Computed values

| Compound | Space group | System | Method | Remark | Result | experiment |
|---|---|---|---|---|---|---|
| VMnFeZn | F-43m | - | GGA-PBEsol | doubtful | stiffness matrix element C12 173.9 GPa; stiffness matrix element C44 123.7 GPa; largest local spin magnetic moment μ$_{spin}$ 1.713 μB; Hill-averaged Poisson ratio 0.325; longitudinal acoustic velocity (polycrystalline average) 6.145 km s⁻¹; isotropic aggregate V$_{S}$ 3.127 km s⁻¹ | - |
| P4/nmm bismuth oxyfluoride (001) on top of F$\bar{4}$3m gallium phosphide (110) | - | - | r2SCAN+rVV10 | - | interfacial work of separation 0.581 J m⁻²; shortest nearest-neighbor distance across the interface 1.99 Å; interface dipole potential -1.28 eV | - |
| RbKS | Pnma | at 300 K | r2SCAN+rVV10 | - | cubic-to-harmonic force ratio in percent at classical thermal displacements 26; four-phonon scattering as a percentage of all scattering of heat-carrying phonons 14; percentage contribution of tunneling to thermal conductivity 15 | - |
| RbPu(AsO$_{4}$)$_{2}$ | C2/m | - | r2SCAN+U | - | total magnetic moment per atom 0.2 Bohr magnetons per atom | - |
| zinc-blende AlSb | - | - | r2SCAN+rVV10 | without LO-TO splitting | top zone-centre optical mode 317 1/cm | highest zone-centre phonon = 319 cm⁻¹ (infrared reststrahlen reflectivity) |
| YAu$_{6}$Sn | C2/m | - | r²SCAN | - | unscreened Drude plasma energy 4.28 eV; minimum unscreened ħω_p over polarizations 3.76 eV; lowest volume plasmon energy E$_{p}$ 11.23 eV; localised surface plasmon Q factor (−ε$_{1}$/ε$_{2}$) for 633 nm light 0.67; percentage of solar radiation absorbed by an opaque slab 31 %; daylight transmission at 10 nm thickness 21 % | - |
| CsSi(P2O7)F | P21 | electrons | HSE06 with spin–orbit coupling | - | Seebeck coefficient (1e+18 cm⁻³ doping, 300 K) -411 uV/K; Seebeck coefficient (1e+19 cm⁻³ doping, 300 K) -220 uV/K; Seebeck coefficient (1e+20 cm⁻³ doping, 300 K) -72 uV/K | - |
| Hf$_{2}$GeSb | R3m | - | r²SCAN | - | Hf 5d projected DOS at the Fermi level (states/eV per Hf atom) 0.81; Ge 4s projected DOS at the Fermi level (states/eV per Ge atom) 0.004; Ge 4p projected DOS at the Fermi level (states/eV per Ge atom) 0.11; Sb 5s projected DOS at the Fermi level (states/eV per Sb atom) 0.008; Sb 5p projected DOS at the Fermi level (states/eV per Sb atom) 0.13 | - |
| Fe2Al3Si | Fd-3m | - | r2SCAN, from the optical spectrum | - | intraband plasma energy ħω_p 1.10 eV | - |
| Ta$_{4}$MoCr | P4/mmm | - | r²SCAN | - | magnitude of the spin contribution to the chromium magnetic moment in the presence of SOC 0.74 μB | - |
| CH$_{4}$N$_{2}$S | P2$_{1}$2$_{1}$2 | - | HSE06+D3(BJ) | - | theoretical minimum vertical band gap 4.737 eV | - |
| Cu$_{3}$Sn$_{4}$ | C2/m | +3.38% shear strain between [100] and [010] | SG4 | - | DOS within ~0.2 eV of E$_{F}$ 0.351 states/eV per atom; strain energy 2.510 meV per atom; τ 1.152 GPa | - |
| Sr$_{4}$Ca$_{3}$Sn$_{3}$N$_{2}$ | Cmmm | - | r²SCAN | - | density of states at the Fermi level 0.069 per eV per atom | - |
| Hg2In4O2SeS4Cl2 | P1 | - | r2SCAN+rVV10 | - | formation enthalpy -1.0 eV atom⁻¹ | - |
| ZnPtO$_{2}$ | Pbcm | - | r²SCAN | - | calculated density 10.16 g/cm3; decomposition energy (negative if stable) 42 meV per atom; E$_{coh}$ per atom 4.25 eV atom⁻¹ | - |
| Ba$_{3}$Al$_{10}$TiO$_{20}$ | C2/m | - | r²SCAN | - | shortest Al–O bond length 1.74 Å; shortest Ti–O bond length 1.90 Å; shortest Ba–O bond length 2.56 Å | - |
| film of crystalline Os$_{3}$Ti on a-HfO$_{2}$ | - | - | r²SCAN | a learned potential made the glass; this method failed its lab check | eWF 4.282 eV | - |
| alpha-Al$_{2}$O$_{3}$ | R$\bar{3}$c | C-H pair (C$_\text{Al}$–H$_\text{i}$) | HSE | C_Al–H_i(+2) may not be converged | complex binding energy for (C$_\text{Al}$–H$_\text{i}$)$^{••}$ from C$_\text{Al}^{•}$ + H$_\text{i}^{•}$ (positive means attraction) 1.18 eV | - |
| (114) NbNi$_{12}$Ga$_{3}$ surface | P4/mmm | - | r²SCAN | - | workfunction 4.9 eV | - |
| KNaSr$_{2}$Cl$_{6}$ | R3 | +0.75% uniaxial strain along [11-20] | r²SCAN | - | electron effective mass m* 0.45 m₀ | - |
| Li$_{3}$CoFeO$_{5}$ | C2/m | - | r2SCAN+U | - | total magnetic moment per atom 0.0 Bohr magnetons per atom | - |
| TiTaCN | P31m | - | PET-OMat-S (machine-learned potential) | - | lowest optical phonon frequency at Γ (imaginary shown as negative) 123.1 1/cm | - |
| Sc2CF2 | P-3m1 | B on C's site | DD-RSH-CAM | - | ε(+/0) − E$_{v}$ 0.89 eV; E$_{c}$ − ε(+/0) 1.31 eV; ε(0/-) − E$_{v}$ 1.43 eV; E$_{c}$ − ε(0/-) 0.77 eV | - |
| Na5TaO5 | C2/c | - | r2SCAN with spin–orbit coupling | - | r²SCAN bandgap including SOC 3.08 eV | - |